Researchers measured CoCr2O4 (cubic spinel, Fd-3m, 56 atoms per cell, 300 K, powder XRD) and found that its unit cell volume is 578.2 Å³, or 10.33 Å³ per atom.

Researchers measured Eu2TeO2 (I4/mmm, Z = 2, X-ray diffraction) and found that its unit cell volume is 198.8 Å³, or 19.88 Å³ per atom.

Researchers measured SrFe2As2 (tetragonal, I4/mmm, Z = 2, 300 K) and found that its unit cell volume is 190.5 Å³, or 19.05 Å³ per atom.

When PuMn2 (Fd-3m, 24 atoms per cell, diffraction) is measured, the unit cell volume is 387.4 Å³, or 16.14 Å³ per atom.

When Sr2GeN2 (Cmce, 40 atoms per cell, single crystal, 173 K, single-crystal X-ray diffraction) is measured, the unit cell volume is 757 Å³, or 18.93 Å³ per atom.

When Tm2Te4O11 (C2/c, Z = 4, diffraction) is measured, the unit cell volume is 961.3 Å³, or 14.14 Å³ per atom.

Researchers measured CuAuSe4 (P21/m, Z = 2, diffraction) and found that its unit cell volume is 260 Å³, or 21.67 Å³ per atom.

When NaCl (Fm-3m, Z = 4) is measured, the unit cell volume is 178.2 Å³, or 22.27 Å³ per atom.

When TiCl3 (R-3, hexagonal axes, Z = 6, diffraction) is measured, the unit cell volume is 567.8 Å³, or 23.66 Å³ per atom.

When Sm3Ga5O12 (garnet, Ia-3d, Z = 8) is measured, the unit cell volume is 1924 Å³, or 12.02 Å³ per atom.

When CrRhO3 (R-3, hexagonal axes, Z = 6) is measured, the unit cell volume is 301.8 Å³, or 10.06 Å³ per atom.

Researchers measured PbCl2 (Pnma, Z = 4, diffraction) and found that its unit cell volume is 310.9 Å³, or 25.91 Å³ per atom.

Researchers measured CdH3C2SN3Cl2 (P21/c, Z = 4, 297 K, diffraction) and found that its unit cell volume is 708.9 Å³, or 14.77 Å³ per atom.

When Co2TiO4 (spinel, Fd-3m, 56 atoms per cell) is measured, the unit cell volume is 596.9 Å³, or 10.66 Å³ per atom.

When V2Cu5O10 (P21/c, Z = 4, diffraction) is measured, the unit cell volume is 781.8 Å³, or 11.50 Å³ per atom.

When NpCl3 (P63/m, 8 atoms per cell, diffraction) is measured, the unit cell volume is 202.9 Å³, or 25.36 Å³ per atom.

When CoHO2 (R-3m, hexagonal axes, 12 atoms per cell, powder XRD) is measured, the unit cell volume is 92.59 Å³, or 7.72 Å³ per atom.

Researchers measured Cs4Co3F10 (Cmce, 68 atoms per cell, 293 K, diffraction) and found that its unit cell volume is 1253 Å³, or 18.42 Å³ per atom.

When FeH6C4O6 (P212121, 68 atoms per cell, 173 K, diffraction) is measured, the unit cell volume is 630.1 Å³, or 9.27 Å³ per atom.

Researchers measured ZrAl3 (ZrAl3 type (D0_23), I4/mmm, Z = 4) and found that its unit cell volume is 278 Å³, or 17.38 Å³ per atom.

Researchers measured LiNbO3 (R3c, hexagonal axes, Z = 6, 300 K, diffraction) and found that its unit cell volume is 318.6 Å³, or 10.62 Å³ per atom.

Researchers measured Tl2Ba2Ca3Cu4O12 (I4/mmm, Z = 2) and found that its unit cell volume is 629 Å³, or 13.67 Å³ per atom.

Researchers measured C2H3O2N5 (P21/c, Z = 4, 200 K, diffraction) and found that its unit cell volume is 514 Å³, or 10.71 Å³ per atom.

When H8PdC6N4Cl2 (P-1, 21 atoms per cell, 100 K, diffraction) is measured, the unit cell volume is 242 Å³, or 11.53 Å³ per atom.